Simulation summary

formula & symmetry & case & method & remark & result & experiment \\
\hline
Li$_2$BaP$_2$O$_7$ & C2/c & - & r²SCAN & - & shear modulus G 37.5 GPa; elastic modulus (E) 93.5 GPa; Poisson's ratio (μ) 0.25; theoretical density 3.62 g/cm3; bulk modulus under hydrostatic loading 61.3 GPa; Ranganathan–Ostoja-Starzewski anisotropy index 0.14 & - \\
La$_5$AgAu$_4$ & P4/mmm & - & r²SCAN & - & DOS at E$_F$ with SOC 0.75 per eV per atom & - \\
Na4RuN3 & Cc & - & r²SCAN & - & AFM ordering temperature (T$_N$) 5.4 K; T$_{MF}$ 11 K; Weiss temperature -4.6 K & - \\
CaAuGa$_2$ & Cmcm & - & r²SCAN & - & ε$_2$^inter(3 eV) 15; ε$_2$^inter(5 eV) 5.8 & - \\
Pb4SSe3 & Imm2 & neutral Pb-on-Se antisite (site 2 of 2), 32-atom cell, from the pure elements & HSE06 & doubtful: it includes the strain energy of another functional's geometry & defect formation enthalpy ΔH$_f$ 3.3 eV & - \\
Ca$_3$Pd$_2$Zn$_2$As$_4$ & P$\bar{3}$m1 & - & r²SCAN & - & ε$_2$^inter(0.5 eV) 4.5; ε$_2$^inter(0.75 eV) 6.7; ε$_2$^inter(1 eV) 10; ε$_2$^inter(1.25 eV) 3.8; ε$_2$^inter(1.5 eV) 2.2; ε$_2$^inter(2 eV) 7.1 & - \\
L12 TaRh$_3$ & - & -3.6% [110] uniaxial strain & PBEsol & - & atomic volume 14 Å3/atom & unstrained TaRh3 (Pm-3m): volume = 14.38 Å³/atom (diffraction) \\
InAs$_3$ & R$\bar{3}$m & - & r²SCAN & - & indium 5s density of states at the Fermi energy per eV per indium atom 0.043; indium 5p density of states at the Fermi energy per eV per indium atom 0.082; arsenic 4s density of states at the Fermi energy per eV per arsenic atom 0.010; arsenic 4p density of states at the Fermi energy per eV per arsenic atom 0.21 & - \\